r²SCAN gives PdTe (palladium monotelluride) (Fm-3m) a calculated band gap in the presence of spin-orbit coupling of 0.00 eV. In the lab, PdTe (P63/mmc) shows a band gap of 0 eV (a metal, no gap).
HSE predicts that Sr₂CdAs₂ (Cmc2₁) has a calculated Eg of 1.25 eV.
r²SCAN predicts that Tl₂Au₂Se₃S (Amm2) (+1.2% strain applied along the [010] axis) has a longest S–X distance (X = first-shell neighbor) of 2.393 Å and a strain averaged over the two transverse directions of -0.308 %.
GGA-PBEsol gives the (10-10) facet of Mg₂Y₃In (P-3m1) (9.1 Å slab) a calculated Eg of 0.00 eV.
r²SCAN predicts that ScO2 (C2/m) (at 600 K) has a cubic force at classical thermal amplitudes (% of harmonic) of 23, a 4ph percentage of the scattering rate of heat-carrying modes of 8 and a coherence contribution to lattice thermal conductivity in percent of 4.
a learned potential gives a-Si₃₂.₁Ti₃.₂O₅₃.₁N₁₁.₇ a ρ_mass of 2.440 g/cm^3, a number density of atoms of 71.122 atoms/nm³ and a mean cation co-ordination number of 4.036.
r²SCAN predicts that Ca₃Ni₂Si₇ (Cmmm) has an ε2^inter(0.5 eV) of 71, an ε2^inter(0.75 eV) of 35, an ε2^inter(1 eV) of 22, an ε2^inter(1.25 eV) of 22, an ε2^inter(1.5 eV) of 23 and an ε2^inter(2 eV) of 16.
r2SCAN+U predicts that Mn₂Si(P₂O₇)₂ (C2/c) (evaluated at temperature T = 600 K) has a cubic force at classical thermal amplitudes (% of harmonic) of 19, a 4ph percentage of the scattering rate of heat-carrying modes of 32 and a coherence contribution to lattice thermal conductivity in percent of 57.